Computed values

Cu3BSe4 (I-42m) | r2SCAN meta-GGA | ħω_p: 3.07 eV | Fermi velocity v_F (rms): 3.41 ×10⁵ m/s | ρ_0λ product: 19.9 ×10⁻¹⁶ Ω m² | smallest intraband plasma frequency: 2.94 eV | largest principal plasma frequency: 3.32 eV | ρ × λ (best axis): 18.2 ×10⁻¹⁶ Ω m²
Sc5FeAg4 (P4/mmm) | HSE06 hybrid DFT | calculated band gap: 0.00 eV
La3YO6 (R-3), substitutional chlorine on the oxygen site, site 18f at 0.03 0.21 0.41 | HSE06 hybrid DFT | E(+/0) - E_VBM: 4.87 eV | E_CBM - E(+/0): 0.52 eV
Hg3CdS4 (I-42m) | r2SCAN + spin-orbit coupling (remark: The undoped crystal's own electrons and holes change the coefficient by 10 μV/K or more up to 10¹⁸ per cm³ at 300 K, up to 10¹⁹ at 600 K and up to 10²⁰ at 900 K, and the second set's often at heavier doping and lower temperature too. Those values, of which some even have their sign reversed, hang on the gap, and on giving electrons and holes the same relaxation time. r2SCAN usually makes a gap too narrow. HSE06 gives these bands a gap of 0.82 eV) | intrinsic carrier conc. (T = 300 K): 5.6e+16 per cm³ | intrinsic carrier conc. (T = 600 K): 1.2e+18 per cm³ | intrinsic carrier conc. (T = 900 K): 4.8e+18 per cm³
Mg2Pt2ZnIn (P-4m2), at 4 GPa | r2SCAN meta-GGA | a: 4.312 Å | c-axis lattice parameter: 6.134 Å | calculated density: 9.013 g/cm³ | average nearest-neighbor distance ⟨d_NN⟩: 2.633 Å | distance from zinc to the closest atom in its first coordination shell: 2.605 Å | longest Zn–neighbour distance in the first coordination sphere: 2.605 Å
In4Ga2Sb3As3 (P-4m2) | LAK (remark: doubtful: it includes the strain energy of another functional's geometry) | formation energy: -0.33 eV/atom
Fr2ReCl6 (Fm-3m) | r2SCAN+rVV10 | ⟨μ_spin(Re)⟩ including induced moments: 3 μB
Fe6GeSi (P4/mmm) | r2SCAN meta-GGA | mean E_vac for a set of vacancies: 0.74 eV
cadmium diphosphate (P-1) | r2SCAN + spin-orbit coupling | valence-band spin splitting: 0.00 meV | valence-band spin-splitting strength α_v: 0.00 eV Å | energy separation of the spin-split conduction bands: 0.00 meV | coefficient α of the linear-in-k spin splitting in the conduction band: 0.00 eV Å
Bi3Mn2O7 (P2_1) | r2SCAN+U shifted to the HSE06 gap | refractive index approximately perpendicular to (001) at a wavelength of 589 nm: 2.39 | index of refraction at 589 nm along a principal axis tilted 10° from a: 2.57 | refractive index n_b at 589 nm: 2.57
Ag2O3 (Fdd2) | r2SCAN meta-GGA | atomic volume: 12.5 Å^3/atom; vs experiment: volume 12.36 Å³/atom (diffraction)
BaCdBiF (P4/nmm), (100) face, 6.9 Å film | GAM | conduction band minimum below the vacuum level: 2.74 eV
Sc3AlO (P63/mmc) | r2SCAN meta-GGA | bulk resistivity times mean free path along the axis where the product is largest: 24.4 ×10⁻¹⁶ Ω m² | spin polarization P of the electric current: 4 %
K2YPuO6 (Fm-3m) | r2SCAN meta-GGA | net magnetic moment μ: 0.00 μB per atom
Sc3ZrCo8 (R3m) | r2SCAN meta-GGA | electronic DOS at the Fermi energy: 0.96 per eV per atom
YCoSi (P4/nmm) | r2SCAN meta-GGA | color coordinate L*: 74 | colour parameter a*: -2 | CIELAB b*: 8 | colour coordinate C* (CIELAB): 9